DFT results

- Ba$_{10}$N$_{5}$BrCl$_{4}$ (#166): r2SCAN+rVV10 ΔE$_{f}$ -1.6 eV/atom
- LiNiSb (P-3m1): DFT (PBEsol) ΔE$_{f}$ -0.4 eV/atom
- MoTcRuZn (P4/nmm): r2SCAN meta-GGA ΔE$_{f}$ 0.0 eV/atom
- HfNiSi (#216): MACE-MPA-0 (machine-learned potential) ΔE$_{f}$ -0.8 eV/atom
- La$_{3}$TiAs$_{5}$ (#193): r2SCAN+rVV10 ΔE$_{f}$ -1.5 eV/atom
- HfZrSe$_{3}$ (#12): r2SCAN meta-GGA ΔE$_{f}$ -1.5 eV/atom
- BaZnSn$_{2}$Se$_{6}$ (#1): HSEsol ΔE$_{f}$ -0.9 eV/atom
- RuCoCuAl$_{3}$ (#38): DFT (PBE) ΔE$_{f}$ -0.5 eV/atom
- Ta$_{8}$W$_{3}$Re$_{5}$S$_{2}$ (#99): r2SCAN+rVV10 ΔE$_{f}$ -0.5 eV/atom
- Ir$_{2}$N (#225): r2SCAN meta-GGA ΔE$_{f}$ 1.5 eV/atom
- TiPdSi2 (P21/m): PET-OMAD-S (machine-learned potential) (remark: doubtful: it relaxed to a cell whose proportions differ from the given one's by over 8%) ΔE$_{f}$ -0.5 eV/atom
- lithium magnesium orthosilicate (#121): r2SCAN meta-GGA ΔE$_{f}$ -2.8 eV/atom
- As2O2Cl6 (P21/c): r2SCAN+rVV10 ΔE$_{f}$ -0.8 eV/atom
- VPd$_{2}$ (#71): r2SCAN+rVV10 (remark: doubtful: it includes the strain energy of another functional's geometry) ΔE$_{f}$ -0.3 eV/atom
- LaTh2H6 (I4/mmm): r2SCAN+rVV10 ΔE$_{f}$ -0.7 eV/atom
- Mn$_{4}$SnBi$_{3}$ (#25): r2SCAN meta-GGA ΔE$_{f}$ 0.0 eV/atom
- uranium oxyselenide (#129): r2SCAN meta-GGA ΔE$_{f}$ -2.7 eV/atom
- rhombohedral silver bismuth selenide: DFT (PBEsol) ΔE$_{f}$ -0.3 eV/atom [experiment: AgBiSe2 (P-3m1): formation enthalpy -94.1 kJ/mol (298 K, EMF)]
- lutetium oxyfluoride (#166): r2SCAN+rVV10 ΔE$_{f}$ -4.1 eV/atom
- ThAu$_{2}$Si$_{2}$ (#139): DFT (PBE) ΔE$_{f}$ -0.6 eV/atom
- TiRuRhIn (R-3m): r2SCAN meta-GGA ΔE$_{f}$ -0.7 eV/atom
- Li$_{2}$TiCu (#129): r2SCAN meta-GGA ΔE$_{f}$ 0.0 eV/atom
- CaMnCuP2 (P3m1): r2SCAN+rVV10 ΔE$_{f}$ -0.8 eV/atom
- fluorite-type osmium dioxide: r2SCAN meta-GGA ΔE$_{f}$ -0.9 eV/atom [experiment: OsO2 (P42/mnm): formation enthalpy -294.7 kJ/mol (298 K, Kubaschewski thermochemical tables)]